First-principles data

NbC2O4 (P-1)
functional: r2SCAN+rVV10
formation enthalpy: -1.62 eV/atom

hexagonal NiNb₃S₆ (P6₃22, hexagonal)
functional: r2SCAN
maximum local magnetic moment: 1.22 μ_B
saturation magnetisation μ_0M_s: 0.00 T
magnitude of the spin polarisation of the Fermi-level density of states: 0.0 %
ferromagnetic stabilization energy relative to the lowest competing magnetic order: -10 meV per magnetic atom

CuTaMoO6 (R3)
functional: HSE06
theoretical lowest direct bandgap: 1.54 eV

α-titanium (P6₃/mmc, hexagonal), -1.6% biaxial strain in the (0001) plane
functional: PBEsol
lowest optical phonon frequency at Γ (imaginary shown as negative): 121.9 1/cm
phonon resistivity ρ_ph perpendicular to c at room temperature: 46.94 μΩ·cm
phonon resistivity ρ_ph parallel to c at room temperature: 41.33 μΩ·cm
EPC constant λ: 0.536
300 K electron mean free path: 2.910 nm
lab value: unstrained Ti (P63/mmc): resistivity = 45.35 μΩ cm (single crystal, in the basal plane, 273 K), electron–phonon coupling constant = 0.38 (by McMillan's formula, from Tc and Debye temperature, mu* = 0.13); unstrained Ti (hexagonal, P63/mmc): resistivity = 48 μΩ cm (single crystal, along c, 298 K)

Mn2SbBr (R-3m)
functional: r2SCAN+rVV10
electron effective mass for density of states calculations: 0.83 m_e
electron effective mass in the lightest direction: 0.39 m_e
heaviest principal electron mass: 0.43 m_e
energy separation to the next conduction band at the CBM: 0.59 eV
DOS effective mass m_d* for holes: 2.14 m_e
m_h* along the lightest direction: 0.63 m_e

CaSnTe2 (P4/nmm)
functional: r2SCAN+rVV10
lowest zone-center optical phonon frequency: 19 1/cm
maximum zone-center phonon frequency with LO-TO splitting: 197 1/cm

orthorhombic BaGd₂O₄ (Pnma, orthorhombic)
functional: r2SCAN
volumetric mass density: 7.58 g/cm^3
energy above the lowest-energy combination of other phases: -32 meV atom⁻¹
cohesive energy per atom: 6.54 eV/atom

tetragonal HgTi₂OTe₂ (P4/mmm, tetragonal), double counting: fixed, kelvin: 600
functional: PBEsol+DMFT at 600 K with a fixed double counting
spectral weight on magnetic ions normalised to the total at the poorer edge of the DMFT energy gap, assigned 0 if there is no gap or a broad band sets it: 0.0 %

hexagonal Ti₅CuSb₃ (P6₃/mcm, hexagonal)
functional: r2SCAN
volumetric mass density: 7.05 g/cm^3
energy above the lowest-energy combination of other phases: -33 meV atom⁻¹
cohesive energy per atom: 4.43 eV/atom
density of states at the Fermi energy: 0.53 per eV per atom

Mo3Tc (Fm-3m)
functional: isotropic Eliashberg theory in PBEsol
superconducting critical temperature T_c from the isotropic Eliashberg equations: 20.2 K
lab value: Mo3Tc (A15, Pm-3n): superconducting temperature = 15 K

cubic Cs₂PoBr₆ (Fm-3m, cubic)
functional: r2SCAN+rVV10
formation enthalpy: -1.33 eV/atom

WC-type molybdenum monophosphide
functional: PBEsol
lowest optical phonon frequency at Γ (imaginary shown as negative): 410.5 1/cm
phonon resistivity ρ_ph perpendicular to c at room temperature: 11.49 μΩ·cm
phonon resistivity ρ_ph parallel to c at room temperature: 8.301 μΩ·cm
EPC constant λ: 0.266
300 K electron mean free path: 11.23 nm

antiperovskite K₃OBr
functional: r2SCAN+rVV10
min. optical phonon freq.: 51 1/cm
maximum zone-center phonon frequency with LO-TO splitting: 346 1/cm
vibrational frequency of potassium moving in phase with its own copies: 123 1/cm

tetragonal osmium(IV) oxide (P4₂/mnm, tetragonal), +3% biaxial strain in the (001) plane, other dimensions held
functional: r2SCAN
lowest optical phonon frequency at Γ (imaginary shown as negative): 153.7 1/cm

hexagonal CaCeRhAs₂ (P6₃mc, hexagonal)
functional: r2SCAN
volumetric mass density: 6.31 g/cm^3
energy above the lowest-energy combination of other phases: 66 meV atom⁻¹
cohesive energy per atom: 4.68 eV/atom
density of states at the Fermi energy: 0.29 per eV per atom

monoclinic Li₃NiUO₅ (Cm, monoclinic)
functional: PET-OMat, quasi-harmonic to first order (on a structure that the potential relaxed and DFT didn't)
MLIP-predicted CLTE at room temperature, averaged over the three axes: 12.8 ppm/K
mean α_L (ML potential, 300–1000 K): 14.4 ppm/K
average Grüneisen parameter at room temperature from a machine-learning potential: 1.13